DFT results

With HSEsol, we obtain for W2Ru7Co (space group P3m1, #156) a computed band gap of 0.0 eV. Calculations on the (11-20) surface of AuCuGa2O4 (space group P-6m2) (7.5 Å film) with r2SCAN yield a computed band gap of 0.5 eV. Calculations on SrNiTeO6 (space group P312, #149) with HSE06 yield a computed band gap of 3.2 eV. Calculations on SiCN2 (space group Pmn21) with optB88-vdW yield a computed band gap of 1.8 eV. With HSE06, we obtain for NaYbMnO3 (space group Cmcm, #63) a computed band gap of 2.6 eV. With r2SCAN, we obtain for Hf2Rh5Ir (space group Pbam, #55) a computed band gap of 0.0 eV. Calculations on NaSnP (space group P6_3mc, #186) with GW (G₀W₀@r2SCAN) yield a computed band gap of 1.4 eV. In the lab, it shows a band gap of 0.95 eV (powder, diffuse reflectance). With HISS+SOC, we obtain for Ga5AsSb4 (space group Cm, #8) (same cell size and shape as In5AsSb4) (remark: doubtful: so small a gap may close between the k-points) a computed band gap of 0.0 eV. In the lab, unstrained GaAs0.2Sb0.8 (alloy, F-43m) shows a band gap of 0.68 eV (polycrystal, 300 K, optical). Calculations on MgAuGa5 (space group P4/mmm, #123) with r2SCAN yield a computed band gap of 0.0 eV. Calculations on CoNiCuAl2 (space group P3m1, #156) with HSE06 yield a computed band gap of 0.0 eV. Calculations on HgNi2F6 (space group P-31m, #162) with HSE06 yield a computed band gap of 3.7 eV. With r2SCAN, we obtain for Sr3Ru2O7 (space group Ccce) a computed band gap of 0.0 eV.